Computed values

Compound & Symmetry & Theory & Result & observed \\
\hline
zinc blende InP & - & DFT-PBEsol & orientation-averaged linear thermal expansion coefficient α$_L$(300 K) 4.495 ppm/K; Gruneisen gamma at 300 K 0.609; C$_p$ at 300 K 45.32 J/(mol K); S_298.15 64.54 J/(mol K) & linear thermal expansion coefficient 4.6 10⁻⁶/K (sphalerite, 300 K), Grüneisen parameter 0.6 (high-temperature value, thermal expansion), heat capacity 45.4 J/(mol K) (sphalerite, 298.2 K), standard entropy 59.8 J/(mol K) (298.15 K, evaluated compilation) \\
hexagonal RhAl$_3$ & #187 & PET-OMAD-S (machine-learned potential) & S_298.15 107.16 J/(mol K) & - \\
CdMgSSe & P3m1 & PET-OMAD-S (machine-learned potential) & min. optical phonon freq. at Γ (imag. as negative) 42.49 cm^-1; orientation-averaged linear thermal expansion coefficient α$_L$(300 K) 3.898 ppm/K; basal-plane linear expansion coefficient α$_⊥$ at 300 K 0.691 ppm/K; CTE ∥ c at 300 K 10.31 ppm/K; Gruneisen gamma at 300 K 0.410; C$_p$ at 300 K 92.56 J/(mol K) & - \\
tetragonal ordered W$_{0.5}$Mo$_{0.5}$ & #129 & PET-OMAD-S (machine-learned potential) & min. optical phonon freq. at Γ (imag. as negative) 132.4 cm^-1; orientation-averaged linear thermal expansion coefficient α$_L$(300 K) 5.242 ppm/K; basal-plane linear expansion coefficient α$_⊥$ at 300 K 5.231 ppm/K; CTE ∥ c at 300 K 5.264 ppm/K; Gruneisen gamma at 300 K 1.742; C$_p$ at 300 K 23.67 J/(mol K) & - \\
tetragonal Er$_2$AlGe$_2$ & #127 & PBEsol, quasi-harmonic to first order, at constant pressure, with the electrons' part, if any & isobaric heat capacity C$_p$ at 300 K (PBEsol) 123.0 J/(mol K) & - \\
orthorhombic Na$_2$CaCl$_4$ & #55 & PBEsol, harmonic & upper bound over lower bound of the lowest phononic bandgap from DFT-PBEsol (taken as 1 without a gap) 1; E$_{ZPE}$ from PBEsol phonons 26.6 meV per atom; phonon entropy at 298 K calculated with the PBEsol functional 261.8 J/(mol K); PBEsol harmonic phonon heat capacity C$_V$ at 298 K 166.6 J/(mol K) & - \\
Zr2Cu & I4/mmm & a learned potential, harmonic, at constant volume, on a structure that the potential relaxed and DFT didn't & constant-volume heat capacity C$_V$ at 298 K (MLIP, harmonic approximation) 71.7 J/(mol K) & - \\
TbNi₂Sn₂ & P2₁/m & a learned potential, quasi-harmonic to first order, at constant pressure, on a structure that the potential relaxed and DFT didn't & heat capacity at constant pressure at 300 K by a learned potential 121.0 J/(mol K) & - \\